Computed values

We ran r²SCAN+rVV10 on Ag$_{2}$Cs$_{2}$PaTe$_{4}$ in C2/m and found that its conduction-band effective mass at 14° from the c axis is 3.5 m₀, its effective electron mass in the b direction is 4.8 m₀ and its electron mass in a direction 14° away from the perpendicular to the b–c plane is 23 m₀.
When Sn4SeS3 in Pm (-1.2% biaxial strain in the (010) plane) is calculated with N12, the energy difference ΔE with respect to the unstrained lattice is 1.328 meV per atom and the average in-plane stress (tensile positive) is -0.572 GPa.
When Sr2Pd3As3 in Immm is calculated with r2SCAN, the shear elastic modulus is 37.2 GPa, the modulus of elasticity is 97.3 GPa, the ν is 0.31, the theoretical density is 7.06 g/cc, the bulk modulus B is 82.6 GPa and the universal anisotropy factor A$_{U}$ is 0.15.
We ran r²SCAN+rVV10 on barium triflate in C2/c and found that its shortest C–F bond length is 1.33 Å, its shortest S–O bond length is 1.44 Å and its shortest Ba–O bond length is 2.75 Å.
When AlCr$_{3}$ in R$\bar{3}$m is calculated with r2SCAN, the shear elastic modulus is 119 GPa and the modulus of elasticity is 263 GPa.
We ran HSE06 on KOTl in C2/m (+1.6% [100] uniaxial strain) and found that its calculated E$_{g}$^dir is 2.563 eV.
When Cl on O's site in K2NiF4-type Ca2SiO4 in I4/mmm (site 4e at 0 0 0.16, in the growth that favours it most) is calculated with r²SCAN with HSE06 band edges (remark: further charges may be stable), the formation energy in the 0 charge state with the Fermi level at the valence band maximum is 5.36 eV.
We ran r2SCAN on In$_{4}$Pd$_{2}$Sc in P4/mmm and found that its CIELAB lightness is 76, its CIELAB a* is 3, its CIE 1976 b* coordinate is 5 and its colour coordinate C* (CIELAB) is 6.
When Br$_{9}$CaCs$_{3}$Sr$_{2}$ in P$\bar{3}$m1 is calculated with r²SCAN + SOC, the VB spin splitting is 0.00 meV, the valence-band spin-splitting constant is 0.00 eV Å, the energy separation of the spin-split conduction bands is 0.00 meV and the spin-splitting coefficient α$_{CB}$ is 0.00 eV Å.
We ran r2SCAN on FLiMnMoO$_{4}$ in Cc and found that its largest atom-resolved magnetic moment is 4.10 Bohr magnetons, its saturation magnetic polarisation J$_{s}$ is 0.00 T and its energy change from FM to the most stable non-FM ordering is -19 meV per magnetic atom.
We ran HSE06+D3 on RbBa2P5O15 in Pc and found that its E$_{form}$ is -2.6 eV atom⁻¹.
We ran r2SCAN on K2Cr2TiS6 in C2/m and found that its magnetic moment is 0.0 μB per atom.
We ran r²SCAN+rVV10 on AmCs$_{6}$S$_{4}$ in P6$_{3}$mc and found that its magnitude of m$_{s}$(Am) with SOC is 6.11 Bohr magnetons.
When a (001) slab of SbSc$_{2}$Te in P4/mmm (ScTe-terminated, with ScSb beneath) is calculated with r²SCAN+rVV10, the E$_{vac}$ − E$_{F}$ is 3.2 eV.
When F$_{5}$MgTi in C2/c is calculated with r²SCAN+U, the E$_{form}$ is -3.7 eV atom⁻¹.
When Ag2F3 in R-3c is calculated with r2SCAN, the DOS(E$_{F}$) is 0.61 per eV per atom.
We ran HSE06 on ordered Mg$_{0.5}$Zn$_{0.5}$O in P$\bar{4}$m2 (+2% biaxial strain parallel to (001), zero out-of-plane strain) and found that its calculated E$_{g}$^dir is 3.338 eV. In experiments on Mg0.5Zn0.5O (alloy, P63mc), the band gap is 4.5 eV (film).
When the (011) surface of Er3Cu4Ge4 in Immm is calculated with r2SCAN, the E$_{vac}$ − E$_{F}$ is 3.9 eV.
When MgSb$_{4}$Y$_{2}$ in P$\bar{4}$m2 is calculated with r²SCAN+rVV10, the CIELAB lightness is 71, the CIELAB a* is 1, the CIE 1976 b* coordinate is -2 and the colour coordinate C* (CIELAB) is 2.
When Ba$_{2}$HfO$_{6}$Pt in Fm$\bar{3}$m is calculated with r2SCAN, the B/G is 1.74, the P-wave velocity V$_{P}$ is 5.91 km s⁻¹, the transverse sound velocity is 3.37 km s⁻¹, the mean acoustic wave velocity is 3.75 km s⁻¹, the Debye characteristic temperature is 466 K and the theoretical minimum κ$_{L}$ is 1.2 W/(m·K).
When free holes in AuCsS in Cmcm is calculated with r²SCAN + SOC, the S (600 K, doping 1e+18 cm⁻³) is 646 uV/K, the S (600 K, doping 1e+19 cm⁻³) is 449 uV/K, the S (600 K, doping 1e+20 cm⁻³) is 259 uV/K and the S (600 K, doping 1e+21 cm⁻³) is 112 uV/K.
When In$_{5}$Te$_{2}$Zr$_{3}$ in I4/mmm is calculated with r2SCAN, the E$_{form}$ is -0.5 eV atom⁻¹.
We ran r²SCAN + SOC on CaLiO$_{3}$Tl in P2$_{1}$/m and found that its r2SCAN E$_{g}$ w/ SOC is 1.57 eV.
When La$_{2}$O$_{5}$Se in Pc is calculated with r²SCAN + SOC, the VB spin splitting is 3 meV and the energy separation of the spin-split conduction bands is 2 meV.
When B$_{12}$H$_{20}$N$_{2}$ in Fm$\bar{3}$ is calculated with r²SCAN+rVV10, the N 2p orbital occupancy per atom is 4.2, the normalized first moment of the occupied N 2p projected density of states about the VBM is -7.44 eV, the H 1s orbital occupancy per atom is 0.7, the normalized first moment of the occupied H 1s projected density of states about the VBM is -3.52 eV, the B 2p orbital occupancy per atom is 2.4 and the normalized first moment of the occupied B 2p projected density of states about the VBM is -1.97 eV.
We ran r²SCAN+D3(BJ) on RbTaSCl4 in C2 and found that its lowest Γ-point phonon frequency excluding acoustic modes (imaginary reported as negative) is 51.74 cm-1.
When pyrophyllite dehydroxylate (Al$_{2}$O$_{11}$Si$_{4}$) is calculated with r²SCAN+D4, the B$_{0}$ is 56 GPa.
When PtSr$_{3}$Zn in P2$_{1}$/m is calculated with r2SCAN, the 11 component of the elastic stiffness tensor in Voigt notation is 48.5 GPa, the 12 component of the elastic stiffness tensor in Voigt notation is 16.2 GPa, the 13 component of the elastic stiffness tensor in Voigt notation is 11.1 GPa, the 22 component of the elastic stiffness tensor in Voigt notation is 45.0 GPa, the 23 component of the elastic stiffness tensor in Voigt notation is 20.5 GPa and the 33 component of the elastic stiffness tensor in Voigt notation is 32.2 GPa.
When PaI4Cl in I4/m is calculated with r²SCAN+rVV10, the E$_{hull}$ is 32 meV per atom, the atomization energy per atom is 3.56 eV atom⁻¹, the theoretical density is 5.09 g/cc and the formation energy with SOC is -1.237 eV atom⁻¹.
When B$_{2}$CaO$_{6}$Pt in R$\bar{3}$ (temp. 300 K) is calculated with r2SCAN, the median speed of the phonons responsible for heat conduction along the easiest heat-flow direction is 2.7 km s⁻¹ and the median phonon scattering time for heat-carrying modes in the direction of best heat conduction is 16 ps.
When Mg2La2Sb2N in I4/mmm is calculated with HSE06, the calculated band gap is 0.0 eV.
We ran HSE06 on CsGaO$_{2}$ in Fd$\bar{3}$m and found that its magnetic moment is 0.0 μB per atom.